Simulation summary

formula	space group	system	method	result	measured
CaLaNi2Al4	Amm2	-	DFT (r2SCAN)	E above hull 19 meV per atom; energy of cohesion 4.26 eV atom⁻¹; DOS at the Fermi level 0.59 per eV per atom; γ_bare 11.20 mJ/(mol K²); mass per unit volume 4.34 g/cm³	-
intermetallic TaNiGa	P-6m2	(11-20) facet, 6.2 Å film	PBEsol+DMFT	Sommerfeld coefficient 8.124 mJ/(mol K²)	-
pure Ni3Sn4	-	-	DFT (r2SCAN)	ΔV/V on formation from the elements -12.5 %; enthalpy of formation from the elements -165.2 kJ/mol; energy relative to the lowest-energy decomposition products -7.7 kJ/mol; elastic modulus (E) 142 GPa; B 112 GPa; shear modulus (μ) 55 GPa	-
niobium monoboride (NbB)	Pnma	-	DFT (r2SCAN)	E above hull 5 meV per atom; energy of cohesion 7.16 eV atom⁻¹; DOS at the Fermi level 0.20 per eV per atom; γ_bare 0.96 mJ/(mol K²); mass per unit volume 7.53 g/cm³	NbB (Cmcm): Sommerfeld coefficient 1.39 mJ/(mol K²) (roughly); NbB (δ, orthorhombic, Cmcm): density 7.57 g/cm³ (theoretical density)
Ag2GeS3	Cmc21	-	DFT (r2SCAN)	density at 300 K 4.72 g/cm³; static bulk modulus 56 GPa; 0 K bulk modulus 55 GPa; 300 K bulk modulus 54 GPa; isobaric heat capacity at 300 K 138.6 J/(mol K); specific heat (300 K) 0.360 kJ/(kg K)	density 4.828 g/cm³ (orthorhombic, calculated from lattice parameters, X-ray)
intermetallic Sc3Ir2Ga9	Immm	-	DFT (r2SCAN)	E above hull 51 meV per atom; energy of cohesion 4.32 eV atom⁻¹; DOS at the Fermi level 0.25 per eV per atom; γ_bare 8.4 mJ/(mol K²); mass per unit volume 8.29 g/cm³; formation energy E_f calculated with spin–orbit coupling (SOC) -0.613 eV atom⁻¹	-
calcium palladium germanide (Ca4PdGe3)	Pmm2	-	DFT (r2SCAN)	E above hull 66 meV per atom; energy of cohesion 3.73 eV atom⁻¹; DOS at the Fermi level 0.56 per eV per atom; γ_bare 10.64 mJ/(mol K²); mass per unit volume 4.05 g/cm³	-
Sc2PdAg	P4/mmm	-	DFT (r2SCAN)	E above hull 3 meV per atom; energy of cohesion 4.34 eV atom⁻¹; DOS at the Fermi level 0.71 per eV per atom; γ_bare 6.68 mJ/(mol K²); mass per unit volume 6.69 g/cm³	-